Computed values

GW (G0W0@PBEsol) gives half-Heusler ScNiSb (-0.5% biaxial strain in the (111) plane) a calculated band-gap energy of 0.6 eV. Measurements on unstrained ScNiSb (F-43m) find a band gap of 0.38 eV (Arrhenius fit of resistivity).
optB88-vdW predicts that cubic boron arsenide (-0.8% biaxial strain in the (111) plane) has an electron effective mass of 0.31 m0.
PET-OMat-S (machine-learned potential) predicts that Hf2Ti5IrSi8 (Pm) has a K0 of 152 GPa.
r2SCAN+rVV10 predicts that Sb3O3(BO3) (R3) has a mass density of 4.79 g/cm^3, an energy relative to the most stable decomposition products of 110 meV/atom and a cohesive energy Ec of 4.81 eV atom⁻¹.